alpha-La$_2$W$_2$O$_9$ by r2SCAN -> dν/dP of the highest-wavenumber mode 3.7 cm-1/GPa, −∂ln ν/∂ln V for the topmost phonon mode 0.40, B 97 GPa
monoclinic Ga$_2$SiS$_5$ (P2, #3) by r²SCAN+rVV10 -> mass per unit volume 3.22 g/cm³, energy above the lowest-energy combination of other phases 13 meV/atom, atomisation energy per atom 4.06 eV atom⁻¹
hexagonal La$_7$Rh$_3$ (P6$_3$mc, #186) by PBEsol -> magnetic moment 0.00 Bohr magnetons per atom
cubic TiVRhGa (F$\bar{4}$3m, #216) by HISS -> computed band gap 1.09 eV
a-B$_{0.5}$Si$_{0.5}$O$_{0.39}$N$_{0.91}$/InGaAs$_2$ interface by dielectric-dependent PBE0 (remark: a learned potential made the glass; this method failed its lab check) -> computed E$_g$ (insulator) 6.220 eV
SrTiSi2O7 (Cmcm), +1.5% uniaxial strain along [001] by SevenNet-l3i5 (machine-learned potential) -> atomic volume 13.0 Å3/atom
tetragonal LiGe (I4$_1$/a, #88) by r2SCAN -> solar absorptance α$_s$ (opaque) 49 %, visible light transmission (VLT) through a 10 nm film 20 %, width of the photon-energy range with hyperbolic dispersion 0.00 eV, avg. Im ε$_{inter}$ for λ from 800 to 2500 nm 16
P-phase Cu$_2$MoS$_4$ by r²SCAN+rVV10 -> rate of change of the band gap with pressure -82.1 meV/GPa, computed dE_g/d ln V 1.93 eV, computed rate of change of the minimum vertical gap with the natural logarithm of volume 0.82 eV, bulk modulus of elasticity 23.5 GPa
intermetallic TbFe6Sn6 (Cmcm, no. 63) by r2SCAN -> maximum ρλ over the transport axes 41.7 ×10⁻¹⁶ Ω m²
orthorhombic Ag$_2$H$_2$P$_2$O$_7$ (Fddd, #70) by r2SCAN -> atomic volume 11.5 Å3/atom; vs expt.: volume = 11.62 Å³/atom (diffraction)
VTe4 (P4/mcc) by HSE06 -> computed band gap 0.24 eV
tetragonal TiMo$_5$Si$_2$ (P$\bar{4}$m2, #115) by r2SCAN -> elastic tensor component C$_{11}$ 472 GPa, elastic tensor component C$_{12}$ 129 GPa, elastic tensor component C$_{13}$ 136 GPa, elastic tensor component C$_{33}$ 454 GPa, elastic tensor component C$_{44}$ 125 GPa, elastic tensor component C$_{66}$ 118 GPa
orthorhombic BaInAsO (Pmc2$_1$, #26) by HSE06 + SOC -> intrinsic electrical conductivity divided by the relaxation time at 600 K 0.00014 ×10¹⁸ per Ω m s, intrinsic electrical conductivity divided by the relaxation time at 900 K 0.0086 ×10¹⁸ per Ω m s
In$_2$Te$_5$(II) by r²SCAN+rVV10 -> mean Bader effective charge Q$_B$ of In 0.81 e, mean Bader effective charge Q$_B$ of Te -0.32 e
monoclinic Sr$_6$RhAg$_2$ (P2$_1$/c, #14) by r2SCAN -> minimum strontium–rhodium bond distance d$_{min}$ 2.90 angstrom, minimum strontium–silver bond distance d$_{min}$ 3.26 angstrom
tetragonal AgV$_2$Te$_4$ (I4$_1$/amd, #141) by r²SCAN+rVV10 -> B$_0$ 58 GPa
cubic IrSnBi (F$\bar{4}$3m, #216), recoil-free γ-ray resonance absorption by tin-119 by r2SCAN -> Sn isomer shift δ (vs. CaSnO$_3$ or SnO$_2$) 2.00 mm/s, nuclear quadrupole splitting of Sn 0.00 mm/s
orthorhombic BaLaFeTiO$_6$ (Pma2, #28) by HSE06 -> atomic volume 12.3 Å3/atom
hexagonal MoTe$_2$ (P$\bar{6}$m2, #187), $\mathrm{Va_{Te}}$ center, Wyckoff site 2g, x = 0, y = 0, z = 0.4, growth conditions minimizing the defect's E$_{form}$ by r²SCAN+rVV10 with HSE06 band edges -> formation energy at the VBM for charge state 0 2.50 eV, formation energy at the VBM for charge state -1 3.41 eV, formation energy at the VBM for charge state -2 4.60 eV
CaLaCuGa (F-43m) by PBEsol -> lowest ω$_{opt}$(Γ) (< 0 if imaginary) 72.10 cm-1, electron-phonon coupling constant λ 0.641, electron mean free path at 300 K 3.712 nm
orthorhombic ZrI$_2$Br (Cmcm, #63) by r²SCAN+rVV10 -> mass per unit volume 4.91 g/cm³
HgZn(SeCN)4 (I-4) by r2SCAN -> formation energy from the elements 0.18 eV atom⁻¹
cubic ZnPtAs (F$\bar{4}$3m, #216) by HSE06 -> formation energy from the elements -0.45 eV atom⁻¹
NaLaCu2F8 (I422) by HSE06 -> magnitude of the largest Cu magnetic moment within atomic spheres 0.81 μ_B